Calculated properties

ordered Cd0.5Mg0.5Te (P3m1), neutral missing Cd atom, 36-atom simulation cell, with respect to the elemental phases by PBE+D3(BJ) (remark: doubtful: it includes the strain energy of another functional's geometry) -> formation energy 2.71 eV
GeBi2Sb2S7 (P3m1) by MS2 -> calculated Eg (direct) 0.594 eV
NiCo2P6 (P21/c) by DFT-r2SCAN -> mean atomic volume 13.2 Å^3/atom
Pd2TlS3 (P-3m1) by DFT-r2SCAN -> theoretical density 6.55 g/cm^3, energy above the lowest-energy combination of other phases -14 meV atom⁻¹, energy of cohesion 3.65 eV/atom
InCuS2 (Pna21) by r2SCAN+rVV10 -> theoretical density 4.81 g/cm^3, energy above the lowest-energy combination of other phases -28 meV atom⁻¹, energy of cohesion 3.86 eV/atom; vs observed: InCuS2 (chalcopyrite, I-42d): density = 4.75 g/cm³
YInScN3 (P3m1) by GW (G0W0 from PBE) -> calculated Eg (direct) 2.875 eV
PtHg2GaPb2 (R-3m), (11-20) surface, 7.1 Å film by DFT-PBEsol -> calculated bandgap energy 0.00 eV
Mg2PCl (I-42d) by r2SCAN+rVV10 -> theoretical density 1.94 g/cm^3, energy above the lowest-energy combination of other phases 205 meV atom⁻¹, energy of cohesion 3.26 eV/atom
Ga2InBN4 (P3m1) by HSEsol -> calculated bandgap energy 2.01 eV
Mo3Ta (P4/mmm) by DFT-PBEsol -> avg. Fermi velocity vF 6.817 10⁵ m/s, G_Hill 116.4 GPa, Hill-averaged Young's modulus 304.5 GPa, stiffness matrix element C11 464.4 GPa, stiffness matrix element C12 165.6 GPa, stiffness matrix element C13 164.3 GPa
AuBr2F (C2/m) by r2SCAN+rVV10 -> heat of formation -0.41 eV/atom
delafossite GaCuO2 (R-3m), at a pressure of 20 GPa by HSEsol -> calculated bandgap energy 2.91 eV; vs observed: GaCuO2 (R-3m) at ambient pressure: band gap = 2.55 eV (powder, optical absorption)
zinc-blende BeS (F-43m), under uniaxial strain of +2.4% in the [111] direction by GW (G0W0 from PBE) -> calculated bandgap energy 4.51 eV; vs observed: unstrained BeS (F-43m): band gap = 5.5 eV
SnMgNa2Se4 (P2/m) by r2SCAN+rVV10 -> theoretical density 4.55 g/cm^3, energy above the lowest-energy combination of other phases 3 meV atom⁻¹, energy of cohesion 3.37 eV/atom
NiMo3B3 (Cmcm) by a sum over the Fermi surface (r2SCAN on LDA's structure, without spin-orbit coupling) -> direction-averaged plasma frequency 3.88 eV, minimum plasma energy ħω_p over all directions 3.59 eV, max. eigenvalue of the ωp tensor 4.05 eV, root-mean-square Fermi speed ⟨v_F²⟩^(1/2) 4.10 10⁵ m/s, resistivity–mean free path product 14.6 10⁻¹⁶ Ω m², resistivity–mean free path product along the most favorable axis 13.5 10⁻¹⁶ Ω m²
CeLi3Sb2 (P-3m1) by DFT-r2SCAN -> theoretical density 4.90 g/cm^3, energy above the lowest-energy combination of other phases -32 meV atom⁻¹, energy of cohesion 3.30 eV/atom